{"compound": "spinel Lu2MgSe4", "method": "r2SCAN+rVV10", "convex hull distance ΔE_hull [meV atom⁻¹]": 0.0, "atomization energy per atom [eV atom⁻¹]": 5.03, "density ρ [g/cm³]": 6.18}
{"compound": "orthorhombic Rh-Ir-Pt compound RhIr2Pt", "space_group": "Pmm2", "method": "r2SCAN", "density of states at the Fermi level [per eV per atom]": 0.99}
{"compound": "orthorhombic La-In-Al compound LaInAl", "space_group": "Immm", "method": "r2SCAN", "Al–Al nearest-neighbor distance [angstrom]": 2.54, "first-neighbor distance r(In–Al) [angstrom]": 2.66, "first-neighbor distance r(La–In) [angstrom]": 3.45}
{"compound": "tetragonal tantalum vanadium nitride (Ta3V3N4)", "space_group": "P4mm", "method": "r2SCAN+SOC", "V/N [Å3/atom]": 10.9}
{"compound": "hexagonal scandium gallium arsenide (Sc6GaAs2)", "space_group": "P-62m", "method": "r2SCAN", "abs(CQ) for As [MHz]": 16.6, "max. NQR freq. (As) [MHz]": 8.31}
{"compound": "tetragonal BaIr2BAs", "space_group": "I4mm", "system": "(100) surface, slab thickness = 7.9 Å", "method": "r2SCAN", "workfunction [eV]": 3.80}
{"compound": "orthorhombic TiOF", "space_group": "Pmmn", "method": "r2SCAN+U+rVV10", "average electron effective mass [m0]": 1.80}
{"compound": "orthorhombic cesium thallium chloride (Cs2TlCl5)", "space_group": "Pnma", "method": "r2SCAN+rVV10", "thallium electric field gradient (Vzz) [×10²¹ V/m²]": -12.5, "electric field gradient asymmetry η at the thallium nucleus": 0.66}
{"compound": "monoclinic scandium titanium telluride (Sc2TiTe4)", "space_group": "C2/m", "method": "r2SCAN+rVV10", "effective hole mass along a direction 14° from the a axis [m0]": 0.88, "hole effective mass along the b axis [m0]": 0.90, "valence-band hole effective mass at an angle of 14° to the reciprocal axis c* [m0]": 1.4}
{"compound": "wurtzite ZnO", "space_group": "P63mc", "system": "Li on Zn's site next to Si on Zn's site", "method": "PBE0", "remark": "Li_Zn probably holds its hole too weakly here", "pair binding energy ((Li_Zn-Si_Zn)[1+] from Li_Zn[1-] + Si_Zn[2+], positive = bound) [eV]": 1.10}
{"compound": "δ-AuSn", "space_group": "P63/mmc", "method": "r2SCAN+D3", "V/N [Å3/atom]": 22.6, "experimental value": "volume 22.35 Å³/atom (diffraction)"}
{"compound": "trigonal SbB3P2As2", "space_group": "P3m1", "system": "lattice fixed to that of AlB3P2As2", "method": "HSE06", "minimum optical phonon frequency ω_min at the Γ point (imaginary modes negative) [cm⁻¹]": -62.79}
{"compound": "Ba2LuInSe5", "space_group": "Cmc21", "system": "at 300 K", "method": "r2SCAN+rVV10", "κ_lat [W/m·K]": 1.7, "lattice thermal conductivity κl in the absence of isotopic disorder [W/m·K]": 1.8, "phonon thermal conductivity κph in grains of size 100 nm [W/m·K]": 1.3, "lattice component of thermal diffusivity [mm²/s]": 1.3, "heat capacity at constant volume (Cv) [MJ/(m³ K)]": 1.37, "heat-capacity-weighted anharmonic phonon linewidth as a percentage of frequency": 1.4}
{"compound": "Hf2TaSe6", "space_group": "C2/m", "system": "sheet, 2 layers", "method": "r2SCAN+D3(BJ)", "cleavage energy [J m-2]": 0.37}
{"compound": "B8 AlAs", "system": "(10-10) surface, top layer a half layer of Al, then As", "method": "r2SCAN", "workfunction [eV]": 4.57}
{"compound": "tetragonal yttrium copper zinc germanide (Y2Cu4ZnGe3)", "space_group": "P-4m2", "method": "r2SCAN", "ρλ along the worst axis [×10⁻¹⁶ Ω m²]": 20.9}
{"compound": "tetragonal Ti-Fe-Pt compound Ti4Fe3Pt", "space_group": "P4/mmm", "method": "r2SCAN", "ρλ along the worst axis [×10⁻¹⁶ Ω m²]": 12.5, "current spin polarization [%]": 71}
{"compound": "RbFeF6", "space_group": "R-3m", "system": "spins parallel", "method": "EV93", "net spin moment [μB per atom]": 0.38}
{"compound": "non-crystalline lanthanum aluminum oxide (Al/(La+Al) = 0.35)", "method": "r2SCAN+rVV10", "remark": "a learned potential made the glass", "ion-clamped dielectric constant": 3.78, "εs": 20.5}
{"compound": "cubic Cs2LiSbCl6", "space_group": "Fm-3m", "method": "AFQMC on cohesion (against r2SCAN)", "AFQMC correction to the cohesive energy [eV atom⁻¹]": 0.10}
{"compound": "tetragonal Sr2La2CdZnTl2", "space_group": "P-4m2", "method": "r2SCAN", "ΔHf [eV atom⁻¹]": -0.43}
{"compound": "ilmenite-type MgMnO3", "method": "r2SCAN+rVV10", "density ρ [g/cm³]": 4.43, "energy relative to competing phases [meV atom⁻¹]": -11, "atomization energy per atom [eV atom⁻¹]": 5.28}
{"compound": "BeIn2S4", "space_group": "I-4", "method": "r2SCAN+rVV10", "net spin moment [μB per atom]": 0.00}
{"compound": "Co alloyed with Pt (T = 900 K)", "method": "r2SCAN", "ΔG_seg at grain boundaries [eV]": -0.499, "GB segregation energy at the energetically preferred site [eV]": -0.947, "volume change per solute atom [Å3]": 5.607}
{"compound": "Sr2Au3Sn4Bi", "space_group": "P-4m2", "method": "r2SCAN", "ΔHf [eV atom⁻¹]": -0.45}
{"compound": "orthorhombic barium yttrium copper telluride (BaYCuTe3)", "space_group": "Cmcm", "method": "r2SCAN+rVV10 shifted to the HSE06 gap", "static index of refraction (electronic only)": 2.82, "electronic dielectric constant": 7.98, "refractive index at a wavelength of 589 nm": 3.24, "birefringence in the long-wavelength limit": 0.093, "Δn(589 nm)": 0.098, "optical absorption edge at 1 μm⁻¹ (direct transitions only) [eV]": 1.90}
{"compound": "Rb3ThPu2S6", "space_group": "C2/m", "method": "r2SCAN+rVV10", "density of states at the Fermi level [per eV per atom]": 0.64}
{"compound": "cubic Ba-Pt-Zn compound Ba3Pt4Zn4", "space_group": "I-43m", "method": "r2SCAN", "intraband plasma frequency [eV]": 3.98, "Fermi velocity vF (rms) [×10⁵ m/s]": 6.99, "ρ0λ product [×10⁻¹⁶ Ω m²]": 22.1}
{"compound": "monoclinic Cd2Si2AsP3", "space_group": "C2", "system": "arsenic monovacancy", "method": "r2SCAN with HSE06 band edges", "zero-phonon line (ZPL) for electron capture at q = 0 [eV]": 1.16, "Franck–Condon shift for electron capture at charge 0 [eV]": 0.64, "mean energy of the phonons coupled to electron capture by a center of charge 0 [meV]": 19, "classical barrier height Eb for radiationless electron capture at defect charge 0 [eV]": 0.10, "emission peak energy for radiative electron capture in charge state 0 [eV]": 0.52, "full width at half maximum of the emission band at room temperature for electron capture at charge 0 [eV]": 0.44}
{"compound": "BaSrAuP", "space_group": "F-43m", "system": "at 300 K", "method": "r2SCAN+rVV10", "cubic force at classical thermal amplitudes (% of harmonic)": 23, "percentage contribution of four-phonon processes to the scattering of heat-carrying phonons": 11, "percentage contribution of tunneling to thermal conductivity": 10}
{"compound": "Ti3VC2Sb2", "space_group": "P3m1", "method": "r2SCAN", "shear modulus μ [GPa]": 78, "modulus of elasticity [GPa]": 200}
{"compound": "rhombohedral magnesium manganese titanium sulfide (Mg2MnTi3S8)", "space_group": "R-3m", "method": "r2SCAN", "magnesium electric field gradient (Vzz) [×10²¹ V/m²]": 0.00, "manganese electric field gradient (Vzz) [×10²¹ V/m²]": -1.32, "electric field gradient asymmetry η at the manganese nucleus": 0.00, "abs(CQ) for Mn [MHz]": 10.6, "max. NQR freq. (Mn) [MHz]": 3.17, "titanium electric field gradient (Vzz) [×10²¹ V/m²]": -1.78}